PBEsol+SOC predicts that trigonal Fe₇Al₂ intermetallic (No. 164) (at 3 GPa) has an average DOS within approximately ±0.2 eV of the Fermi level of 0.825 states/eV per atom, a largest atomic spin magnetic moment of 2.354 μ_B and a magnitude of the largest atomic orbital magnetic moment of 0.070 μ_B.

PBEsol+SOC predicts that tetragonal CaPtGa₆ intermetallic (No. 123) has an average DOS within approximately ±0.2 eV of the Fermi level of 0.299 states/eV per atom.

PBEsol predicts that monoclinic Ti₂W₅ intermetallic (No. 12) (-0.8% uniaxial strain along [010]) has an average DOS within approximately ±0.2 eV of the Fermi level of 0.791 states/eV per atom, a ΔE vs. the undeformed cell of 1.069 meV per atom and a longitudinal stress in uniaxial tension (+) or compression (−) of -2.493 GPa.

vdW-DF2 predicts that Ba2Sr2LiZn (Amm2) has an average DOS within approximately ±0.2 eV of the Fermi level of 1.022 states/eV per atom.

r2SCAN gives tetragonal CeIrSn₃ intermetallic (No. 107) an average DOS within approximately ±0.2 eV of the Fermi level of 1.592 states/eV per atom, a spin polarization around the Fermi energy of 79.99 % and a largest atomic spin magnetic moment of 0.896 μ_B.

optB88-vdW gives ScHfAu4Si2 (Amm2) (-0.8% biaxial strain in the (001) plane) an average DOS within approximately ±0.2 eV of the Fermi level of 0.293 states/eV per atom.

OFR2 gives Mg3Zn2In (P4/mmm) an average DOS within approximately ±0.2 eV of the Fermi level of 0.346 states/eV per atom.

LDA gives IrNi5Cu4 (P4/mmm) an average DOS within approximately ±0.2 eV of the Fermi level of 1.368 states/eV per atom.

WC predicts that monoclinic Cr₅Al intermetallic (No. 12) has an average DOS within approximately ±0.2 eV of the Fermi level of 0.690 states/eV per atom.

LDA gives VB3 (R-3m) an average DOS within approximately ±0.2 eV of the Fermi level of 0.168 states/eV per atom.

r2SCAN predicts that Li2OsCl6 (R-3) has an average DOS within approximately ±0.2 eV of the Fermi level of 0.500 states/eV per atom, a spin polarization around the Fermi energy of -100 % and a largest atomic spin magnetic moment of 1.313 μ_B.

PBEsol gives the (101) surface of Fe8Si (I4/mmm) (12.5 Å film) an average DOS within approximately ±0.2 eV of the Fermi level of 1.042 states/eV per atom, a spin polarization around the Fermi energy of -15.61 % and a largest atomic spin magnetic moment of 2.698 μ_B.

PBEsol gives orthorhombic niobium boride Nb₃B₄ (No. 71) (+2.4% biaxial strain in the (010) plane, other dimensions held) an average DOS within approximately ±0.2 eV of the Fermi level of 0.300 states/eV per atom, a ΔE vs. the undeformed cell of 24.34 meV per atom and a half-trace of the in-plane stress tensor (compression negative) of 15.20 GPa.

r2SCAN+SOC predicts that rhombohedral Ti₂Mo₃ intermetallic (No. 166) has an average DOS within approximately ±0.2 eV of the Fermi level of 0.949 states/eV per atom.

PBEsol predicts that tetragonal strontium nickel tin germanide SrNiSn₂Ge (No. 107) has an average DOS within approximately ±0.2 eV of the Fermi level of 0.300 states/eV per atom, a G_VRH of 35.59 GPa, a VRH Young's modulus of 91.53 GPa, an elastic modulus C11 of 115.1 GPa, an elastic modulus C12 of 46.63 GPa and an elastic modulus C13 of 49.83 GPa.

HISS gives orthorhombic PtCo₄Ni₃ intermetallic (No. 25) (-2% biaxial strain in the (010) plane) (remark: doubtful: the cells may be in different spin or electronic states, so their differences needn't come from the stated change) an average DOS within approximately ±0.2 eV of the Fermi level of 0.301 states/eV per atom, a spin polarization around the Fermi energy of -30.18 % and a largest atomic spin magnetic moment of 2.311 μ_B.

PBEsol gives orthorhombic SrAgZn intermetallic (No. 44) an average DOS within approximately ±0.2 eV of the Fermi level of 0.604 states/eV per atom, a G_VRH of 18.01 GPa, a VRH Young's modulus of 47.66 GPa, an intraband plasma frequency ω_p (isotropic average) of 4.324 eV, a bulk resistivity × MFP, directional mean of 15.99 10⁻¹⁶ Ω m² and a ν (Hill average) of 0.323.

r2SCAN gives CaCuFeGe2 (I-4m2) (+1.2% biaxial strain in the (001) plane) (remark: not the ground state) an average DOS within approximately ±0.2 eV of the Fermi level of 0.469 states/eV per atom, a spin polarization around the Fermi energy of -29.12 %, a largest atomic spin magnetic moment of 2.749 μ_B, a ΔE vs. the undeformed cell of 0.667 meV per atom and a half-trace of the in-plane stress tensor (compression negative) of 0.796 GPa.

PBEsol gives AgAuS2 (C2/m) an average DOS within approximately ±0.2 eV of the Fermi level of 0.137 states/eV per atom, a G_VRH of 13.83 GPa, a VRH Young's modulus of 37.69 GPa, a ν (Hill average) of 0.363, a speed of sound (longitudinal, polycrystalline) of 2.870 km/s and a polycrystalline transverse sound velocity of 1.332 km/s.

PBEsol gives tetragonal scandium niobium aluminum carbide Sc₂NbAlC (No. 123) (on the lattice of Sc2ZrAlC) an average DOS within approximately ±0.2 eV of the Fermi level of 0.566 states/eV per atom, an intraband plasma frequency ω_p (isotropic average) of 3.655 eV, an intraband plasma frequency ω_p (E ∥ ab) of 3.273 eV, a Drude ħω_p (c-axis component) of 4.319 eV, a bulk resistivity × MFP, directional mean of 15.38 10⁻¹⁶ Ω m² and an ab-plane ρ × λ of 18.08 10⁻¹⁶ Ω m².

vdW-DF3-opt1 gives CuIn5 (P4/mmm) (-1.5% biaxial strain in the (100) plane) an average DOS within approximately ±0.2 eV of the Fermi level of 0.433 states/eV per atom, a ΔE vs. the undeformed cell of 3.067 meV per atom and a half-trace of the in-plane stress tensor (compression negative) of -0.963 GPa.

PBEsol+SOC gives trigonal NbW₂Se₂Te₄ (No. 156) an average DOS within approximately ±0.2 eV of the Fermi level of 0.445 states/eV per atom.

OFR2 predicts that cubic SnFe₃ intermetallic (No. 221) has an average DOS within approximately ±0.2 eV of the Fermi level of 0.656 states/eV per atom, a ⟨v_F⟩ of 3.464 10⁵ m/s, a spin polarization around the Fermi energy of -9.17 % and a largest atomic spin magnetic moment of 2.431 μ_B. When SnFe3 (P63/mmc) is measured, the ordered moment is 2.27 μB (single crystal, for Fe, 2 K, SQUID saturation magnetisation per Fe).

r2SCAN predicts that TiIn (Pmma) (remark: doubtful: the average over energy may be far from the value at the Fermi level itself, and can even change the other way) has an average DOS within approximately ±0.2 eV of the Fermi level of 0.965 states/eV per atom.

mTASK predicts that tetragonal calcium palladium nickel phosphide CaPdNiP₂ (No. 119) (+3.6% uniaxial strain along [001], other dimensions held) has an average DOS within approximately ±0.2 eV of the Fermi level of 0.428 states/eV per atom.

LDA predicts that Nb4GaSi (I422) (on the lattice of Zr4GaSi) has an average DOS within approximately ±0.2 eV of the Fermi level of 0.823 states/eV per atom.

r2SCAN+D3(BJ)+SOC gives a sheet of Ga4S3Te3 (Cm) (1 layer) an average DOS within approximately ±0.2 eV of the Fermi level of 0.149 states/eV per atom.

HSE06 predicts that rhombohedral sodium zirconium bismuth telluride NaZr₂BiTe₂ (No. 166) has an average DOS within approximately ±0.2 eV of the Fermi level of 0.295 states/eV per atom.

SG4 predicts that TaCu3 (P63/mmc) has an average DOS within approximately ±0.2 eV of the Fermi level of 0.803 states/eV per atom.

rSCAN predicts that cubic lanthanum oxide LaO₂ (No. 225) has an average DOS within approximately ±0.2 eV of the Fermi level of 1.886 states/eV per atom and a ⟨v_F⟩ of 1.635 10⁵ m/s.

r2SCAN+rVV10 predicts that V3Ni2 (I4/mmm) (-1% uniaxial strain along [001]) has an average DOS within approximately ±0.2 eV of the Fermi level of 0.881 states/eV per atom, a ΔE vs. the undeformed cell of 1.245 meV per atom and a longitudinal stress in uniaxial tension (+) or compression (−) of -3.148 GPa.

LDA gives hexagonal tantalum rhodium phosphide TaRhP (No. 189) an average DOS within approximately ±0.2 eV of the Fermi level of 0.535 states/eV per atom.